| formula | space group | system | theory | remark | result | lab value |
|---|---|---|---|---|---|---|
| Ga2HgNiSr | P4/mmm, No. 123 | - | SevenNet-0 (machine-learned potential) | - | E_form -0.29 eV per atom | - |
| CsCaLaI6 | P312 | - | r²SCAN | doubtful: two programs disagree under PBEsol | direction-averaged hole mass mh (harmonic mean) 3.373 m0 | - |
| AlPdLi2(110) | P42/mmc, No. 131 | - | r²SCAN | - | surface formation energy 1.12 J m-2 | - |
| Zn3ZrSc | Cmcm, No. 63 | - | r²SCAN | - | magnitude of the Zr quadrupole coupling constant 46.0 MHz; highest ν_NQR(Zr) 13.8 MHz | - |
| La5Y3S8 | R-3m | - | r²SCAN | - | unscreened intraband plasma energy 5.24 eV; lowest plasmon frequency 12.09 eV; −Re(ε)/Im(ε) at a wavelength of 633 nm 1.8; solar absorptance αs (opaque) 32 %; visible light transmittance of a 10 nm film 74 %; spectral extent of optical hyperbolicity 0.00 eV | - |
| enargite-type copper thiophosphate | - | (001) biaxial strain, ε = +1.6% | r²SCAN | - | volume per atom 17.5 Å3/atom | unstrained Cu3PS4 (Pmn21): volume = 17.52 Å³/atom (diffraction) |
| calcium titanium silicate | C2/c, No. 15 | - | r2SCAN shifted to the HSE06 gap | - | static refractive index n(0) 1.94; clamped-ion dielectric permittivity ε(∞) 3.77; n(589 nm) 1.99; long-wavelength refractive-index anisotropy 0.157; birefringence Δn at 589 nm 0.181; Abbe's number 27 | refractive index = 1.9 (sphene (titanite), at 589 nm, least principal value); CaTiSiO5 (sphene): size of the birefringence = 0.134 (at 589 nm) |
| La6AgSn | I4/mmm | - | r²SCAN | - | minimum lanthanum–silver bond distance d_min 3.35 Å; minimum lanthanum–tin bond distance d_min 3.35 Å; La–La nearest-neighbor distance 3.40 Å | - |
| AgK5O2S | P4/mmm, No. 123 | S vacancy, under the most favorable growth conditions for the defect | r2SCAN+rVV10 with HSE06 band edges | further charges may be stable | E_form (EF at midgap) 0.81 eV | - |
| C11b AlCr2 | - | +2% uniaxial strain parallel to [100] | PET-OMat-S (machine-learned potential) | - | lowest zone-centre optic mode frequency (negative when imaginary) 220.1 cm⁻¹ | - |
| cubic spinel zinc gallate | - | - | revPBE | - | isotropic modulus of rigidity 74.9 GPa; aggregate Young's modulus 194 GPa; Poisson coefficient ν in the isotropic approximation 0.296; single-crystal elastic constant C11 220 GPa; single-crystal elastic constant C12 128 GPa; single-crystal elastic constant C13 128 GPa | Young's modulus = 227 GPa (polycrystal) |
| PuSr2NaO6 | P21/c, No. 14 | - | r²SCAN | - | single-axis rms displacement u_rms (Na, 0 K) 0.061 Å; single-axis rms displacement u_rms (Sr, 0 K) 0.042 Å; single-axis rms displacement u_rms (Pu, 0 K) 0.026 Å; single-axis rms displacement u_rms (O, 0 K) 0.062 Å | - |
| CuLiCO3 | Ibca, No. 73 | - | r2SCAN with spin–orbit coupling | - | bandgap (r2SCAN, SOC included) 2.90 eV | - |
| Zn2SnCaO4 | P2/m, No. 10 | - | GGA-PBEsol | - | E_form -1.57 eV per atom | - |
| tin(II) telluride | Pnma, No. 62 | substitutional N on the Te site, under the most favorable growth conditions for the defect | r2SCAN+rVV10 with HSE06 band edges | - | charge-state 0 formation energy (EF at the VB maximum) 2.50 eV; charge-state -1 formation energy (EF at the VB maximum) 2.50 eV | - |
| BiInSSe2 | P3m1, No. 156 | - | optB88-vdW | doubtful | electron effective mass 0.18 m0 | - |